Compound & Symmetry & Case & Method & Mean atomic volume [Å^3/atom] & measured \\
\hline
BeMoO$_4$ & #82 & - & DFT-PBEsol & 19.7 & - \\
NaFe$_2$O$_2$N & #36 & - & DFT-r2SCAN & 12.8 & - \\
Y$_2$Sc$_5$BN$_8$ & #156 & at 9 GPa & DFT-PBE & 13.5 & - \\
cubic BAs & - & +1.2% uniaxial strain along [111] & PBE+D3 & 13.9 & unstrained BAs (F-43m): volume 13.63 Å³/atom (diffraction) \\
CoTe & P63/mmc & - & DFT-r2SCAN & 17.2 & - \\
Ba$_2$MgWSe$_6$ & #225 & - & DFT (LDA) & 25.2 & - \\
rock-salt AgBr & - & at 6 GPa & GFN1-xTB (tight binding) & 23.0 & AgBr (Fm-3m) at ambient pressure: volume 24.04 Å³/atom (diffraction) \\
NaAuO$_2$ & #47 & - & DFT-r2SCAN & 13.3 & - \\